DFT results

formula	symmetry	system	theory	remark	result	experiment
orthorhombic Ni12B5As	Immm	-	DFT (r2SCAN)	-	energy above hull 53 meV/atom; cohesive energy 5.21 eV/atom; states at Fermi level 0.52 per eV per atom; unenhanced Sommerfeld coefficient 21.8 mJ/(mol K²); density 8.35 g/cm³	-
rhombohedral Zn2Sc2O5	R3m	-	DFT (r2SCAN)	-	isochoric heat capacity (50 K) 25.2 J/(mol K); isochoric heat capacity (100 K) 72.0 J/(mol K); isochoric heat capacity (200 K) 141.3 J/(mol K); isochoric heat capacity (298 K) 176.4 J/(mol K); isochoric heat capacity (600 K) 209.7 J/(mol K); isochoric heat capacity (1000 K) 218.7 J/(mol K)	-
tetragonal Ni5GaSe2	I4/mmm	two-dimensional structure, 2 layers	PBEsol+DMFT	-	electronic heat capacity coefficient γ 12.936 mJ/(mol K²)	-
MoNi14Cu	P4/mmm	-	DFT (r2SCAN)	-	energy above hull 47 meV/atom; cohesive energy 4.63 eV/atom; states at Fermi level 1.10 per eV per atom; unenhanced Sommerfeld coefficient 41.4 mJ/(mol K²); density 9.39 g/cm³	-
Sr3Ta2MoO9	P-3m1	-	r²SCAN+U	-	energy above hull 84 meV/atom; states at Fermi level 0.12 per eV per atom; unenhanced Sommerfeld coefficient 4.3 mJ/(mol K²); density 7.24 g/cm³; formation energy with spin-orbit coupling -3.117 eV/atom	-
tetragonal La2Pd4CuAl3	P-4m2	-	DFT (r2SCAN)	-	energy above hull 36 meV/atom; cohesive energy 4.67 eV/atom; states at Fermi level 0.59 per eV per atom; unenhanced Sommerfeld coefficient 13.9 mJ/(mol K²); density 7.25 g/cm³	-
orthorhombic cobalt monoboride (CoB)	Cmcm	-	DFT-PBEsol	-	lowest optical phonon at the zone centre (negative if imaginary) 204.9 cm⁻¹; mean linear thermal expansion coefficient at 300 K 6.835 10⁻⁶/K; mean Grüneisen parameter at 300 K 1.662; heat capacity at constant pressure at 300 K 36.60 J/(mol K); entropy at 298.15 K 30.96 J/(mol K)	CoB (B27, Pnma): heat capacity 34.6 J/(mol K) (298 K); CoB (Pnma): standard entropy 30.6 J/(mol K) (298 K)
trigonal Pt2In3	P-3m1	-	DFT (r2SCAN)	-	energy above hull 14 meV/atom; cohesive energy 4.31 eV/atom; states at Fermi level 0.20 per eV per atom; unenhanced Sommerfeld coefficient 2.40 mJ/(mol K²); density 12.13 g/cm³; formation energy with spin-orbit coupling -0.572 eV/atom	-
orthorhombic La2Ni3	Immm	-	DFT (r2SCAN)	-	energy above hull 2 meV/atom; cohesive energy 4.63 eV/atom; states at Fermi level 0.53 per eV per atom; unenhanced Sommerfeld coefficient 6.30 mJ/(mol K²); density 7.94 g/cm³	-
amorphous Co81Hf10Zr9	-	-	DFT (r2SCAN)	a learned potential made the glass	vibrational entropy at 300 K 3.88 k_B per atom; zero-point energy 33.0 meV/atom	-
orthorhombic BaLaAuSe2S	Cmcm	-	r²SCAN+rVV10	-	isochoric heat capacity (50 K) 70.8 J/(mol K); isochoric heat capacity (100 K) 114.6 J/(mol K); isochoric heat capacity (200 K) 138.6 J/(mol K); isochoric heat capacity (298 K) 144.6 J/(mol K); isochoric heat capacity (600 K) 148.2 J/(mol K); isochoric heat capacity (1000 K) 149.4 J/(mol K)	-
KSb2	C2/m	-	r²SCAN+rVV10	-	isochoric heat capacity (50 K) 41.4 J/(mol K); isochoric heat capacity (100 K) 62.4 J/(mol K); isochoric heat capacity (200 K) 71.4 J/(mol K); isochoric heat capacity (298 K) 73.2 J/(mol K); isochoric heat capacity (600 K) 74.4 J/(mol K); isochoric heat capacity (1000 K) 74.7 J/(mol K)	-
tetragonal Pt6CuGa	P4/mmm	-	DFT (r2SCAN)	-	energy above hull 40 meV/atom; cohesive energy 5.37 eV/atom; states at Fermi level 0.98 per eV per atom; unenhanced Sommerfeld coefficient 18.48 mJ/(mol K²); density 18.43 g/cm³; formation energy with spin-orbit coupling -0.248 eV/atom	-
tetragonal copper bismuth oxide (Bi2CuO4)	P4/ncc	-	harmonic phonons (r²SCAN+U, with PBEsol+U's Born charges)	-	vibrational entropy at 298 K by r2SCAN+U 179.2 J/(mol K); harmonic heat capacity at 298 K by r2SCAN+U 144.2 J/(mol K); lowest phonon among the waves that double the cell (negative if imaginary) by r2SCAN+U 28 cm⁻¹; ratio of the lowest phonon gap's upper edge to its lower (1 if there is no gap) by r2SCAN+U 1; highest phonon at Γ without the LO shift by r2SCAN+U 586 cm⁻¹; most imaginary phonon (negative, or 0 if there is none) by r2SCAN+U 0 cm⁻¹	Bi2CuO4 (P4/ncc): highest zone-centre phonon 589 cm⁻¹ (film, 700 nm, 295 K, Raman)
CeIr3	P63/mmc	-	DFT (r2SCAN)	-	energy above hull 0.0 meV/atom; cohesive energy 6.99 eV/atom; states at Fermi level 0.75 per eV per atom; unenhanced Sommerfeld coefficient 7.08 mJ/(mol K²); density 16.73 g/cm³; formation energy with spin-orbit coupling -0.668 eV/atom	CeIr3 (R-3m): Sommerfeld coefficient 21.68 mJ/(mol K²) (from the heat capacity, on a polycrystal)
stannite Cu2ZnSiTe4	I-42m	-	r²SCAN+rVV10	-	volume at 300 K 26.43 Å³/atom; density at 300 K 5.74 g/cm³; static bulk modulus 60 GPa; bulk modulus at 0 K 59 GPa; bulk modulus at 300 K 57 GPa; heat capacity at constant pressure at 300 K 190.4 J/(mol K)	density 5.77 g/cm³ (stannite, 300 K, X-ray)